DFT results

[PBEsol] shandite Ni₃Sn₂S₂: lattice parameter along the a axis = 5.424 Å, unit-cell parameter c = 13.03 Å, calculated density = 7.168 g/cm3, avg. NN distance r_NN = 2.315 Å; vs expt.: a = 5.468, c = 13.192 Å (shandite, rhombohedral, 293 K, hexagonal setting, powder XRD), density 6.97 g/cm³ (rhombohedral, calculated from X-ray cell)
[PBEsol] beta-cristobalite SiO2 (space group I-42d), at 2 GPa: lattice parameter along the a axis = 4.804 Å, unit-cell parameter c = 7.303 Å, calculated density = 2.368 g/cm3, avg. NN distance r_NN = 1.621 Å, shortest Si–neighbor distance in the first coordination shell = 1.621 Å, longest Si–neighbour distance in the first coordination sphere = 1.621 Å; vs expt.: SiO2 (phase not stated) at ambient pressure: density 2.66 g/cm³ (specific gravity); SiO2 (β-cristobalite, I-42d) at ambient pressure: a = 5.07, c = 7.17 Å
[PBEsol] CaZn₂As₂ (space group P-3m1, #164), at 2 GPa: lattice parameter along the a axis = 4.090 Å, unit-cell parameter c = 6.831 Å, calculated density = 5.382 g/cm3, avg. NN distance r_NN = 2.576 Å, shortest Ca–neighbor distance in the first coordination shell = 2.936 Å, longest Ca–neighbour distance in the first coordination sphere = 2.936 Å; vs expt.: CaZn2As2 (CaAl2Si2 type, P-3m1) at ambient pressure: a = 4.162, c = 7.01 Å (X-ray diffraction), density 5.06 g/cm³ (X-ray density, X-ray diffraction)
[PBEsol] Li₂ZrN₂ (space group P-3m1, #164), -0.8% biaxial strain in the (0001) plane: lattice parameter along the a axis = 3.233 Å, unit-cell parameter c = 5.444 Å, calculated density = 4.486 g/cm3, avg. NN distance r_NN = 2.091 Å, shortest N–neighbor distance in the first coordination shell = 2.058 Å, longest N–neighbour distance in the first coordination sphere = 2.227 Å; vs expt.: unstrained Li2ZrN2 (P-3m1): a = 3.282, c = 5.46 Å
[rVV10] alpha-SnS (space group Pnma, #62): lattice parameter along the a axis = 11.52 Å, cell length b = 4.066 Å, unit-cell parameter c = 4.436 Å, calculated density = 4.818 g/cm3, avg. NN distance r_NN = 2.682 Å, average layer-to-layer distance = 5.761 Å; vs expt.: a = 11.19, b = 3.98, c = 4.33 Å (295 K, synchrotron powder XRD, on the paper's own axes), density 5.08 g/cm³ (288 to 298 K)
[PBEsol] CaF2 (space group Fm-3m), at 20 GPa: lattice parameter along the a axis = 5.147 Å, calculated density = 3.804 g/cm3, avg. NN distance r_NN = 2.229 Å, shortest Ca–neighbor distance in the first coordination shell = 2.229 Å, longest Ca–neighbour distance in the first coordination sphere = 2.229 Å, dilatation ΔV/V = -14.69 %; vs expt.: CaF2 (Fm-3m) at ambient pressure: density 3.19 g/cm³ (298 K, Eu-activated); CaF2 (fluorite, Fm-3m) at ambient pressure: a = 5.463 Å
[PBEsol] MnS₂ (space group Fd-3m, #227), chromium atom occupying a manganese lattice site (Cr_Mn), 12.5% Cr: lattice parameter along the a axis = 9.359 Å, average of the 6 shortest interatomic distances from the doping site = 2.332 Å, volumetric strain based on volume per atom = -0.462 %
[PBEsol] AlBP₂ (space group P-4m2, #115), at 10 GPa: lattice parameter along the a axis = 3.375 Å, unit-cell parameter c = 5.127 Å, calculated density = 2.836 g/cm3, avg. NN distance r_NN = 2.058 Å, shortest B–neighbor distance in the first coordination shell = 1.988 Å, longest B–neighbour distance in the first coordination sphere = 1.988 Å
[PBEsol] Sc₂InN₃ (space group C2/m, #12): lattice parameter along the a axis = 10.56 Å, cell length b = 3.221 Å, unit-cell parameter c = 9.077 Å, angle β between the conventional lattice vectors a and c = 115.0 deg
[r²SCAN] Ta₂WMoC₄ (space group C2, #5): lattice parameter along the a axis = 5.705 Å, cell length b = 10.32 Å, unit-cell parameter c = 2.970 Å
[PBEsol] GaAl2N3 (space group Cmc21), C substituting for N (next to 2 Al and 2 Ga), 1 in 18: lattice parameter along the a axis = 9.394 Å, cell length b = 5.446 Å, unit-cell parameter c = 5.094 Å, average of the 4 shortest interatomic distances from the doping site = 1.962 Å, volumetric strain based on volume per atom = 0.928 %
[PBEsol] NaHF₂ (space group R-3m, #166): lattice parameter along the a axis = 3.464 Å, unit-cell parameter c = 13.77 Å, calculated density = 2.160 g/cm3, avg. NN distance r_NN = 1.435 Å, shortest Na–neighbor distance in the first coordination shell = 2.307 Å, longest Na–neighbour distance in the first coordination sphere = 2.307 Å; vs expt.: a = 3.468, c = 13.76 Å (CsCl2I type, 298 K), density 2.14 g/cm³
[PBEsol] Ga₂NP (space group Pmc2₁, #26): lattice parameter along the a axis = 3.504 Å, cell length b = 6.080 Å, unit-cell parameter c = 5.744 Å, calculated density = 5.005 g/cm3, avg. NN distance r_NN = 2.067 Å
[PBE] Sr₂CoMnO₅ (space group P4/mmm, #123), +2.4% uniaxial strain along [001]: lattice parameter along the a axis = 5.455 Å, unit-cell parameter c = 3.873 Å, calculated density = 5.318 g/cm3, avg. NN distance r_NN = 2.078 Å, shortest O–neighbor distance in the first coordination shell = 1.875 Å, longest O–neighbour distance in the first coordination sphere = 1.982 Å
[PBE] Sn₅C₃ (space group P-43m, #215), gallium atom occupying a tin lattice site (Ga_Sn) (4-fold site), 1 in 20: lattice parameter along the a axis = 5.483 Å, average of the 4 shortest interatomic distances from the doping site = 2.498 Å, volumetric strain based on volume per atom = -1.533 %
[PBEsol] BN (space group F-43m), +0.5% biaxial strain in the (111) plane: lattice parameter along the a axis = 3.618 Å, calculated density = 3.480 g/cm3, avg. NN distance r_NN = 1.561 Å, shortest B–neighbor distance in the first coordination shell = 1.561 Å, longest B–neighbour distance in the first coordination sphere = 1.569 Å, lattice strain Δd/d_0 of the (111) planes = -0.079 %; vs expt.: unstrained BN (cubic (borazon), F-43m): density 3.45 g/cm³ (single crystal); unstrained BN (zincblende, F-43m): a = 3.615 Å (298 K)